{"formula": "As4SiSr4", "sg": "I-42m", "xc": "r²SCAN+rVV10", "volume per atom [Å3/atom]": 28.5}
{"formula": "NaO3Ta", "sg": "R-3", "lab value": "NaO3Ta (Pnma): volume 11.74 Å³/atom (diffraction)", "xc": "r2SCAN", "volume per atom [Å3/atom]": 12.8}
{"formula": "AlTa", "sg": "Pm-3m", "xc": "PET-MAD-S 1.6 (machine-learned potential)", "volume per atom [Å3/atom]": 16.3}
{"formula": "AcAs2Ru2", "sg": "I4/mmm", "xc": "r2SCAN", "volume per atom [Å3/atom]": 20.2}
{"formula": "AgLaY", "sg": "Pnma", "xc": "r2SCAN", "volume per atom [Å3/atom]": 29.6}
{"formula": "BiIS", "sg": "F-43m", "lab value": "BiIS (Pnma): volume 29.62 Å³/atom (diffraction)", "xc": "r2SCAN", "volume per atom [Å3/atom]": 38.2}
{"formula": "As2Ti3Zr", "sg": "I4mm", "xc": "r2SCAN", "volume per atom [Å3/atom]": 16.9}
{"formula": "Mg4SSe2Te", "sg": "P-4m2", "xc": "r²SCAN+rVV10", "volume per atom [Å3/atom]": 26.7}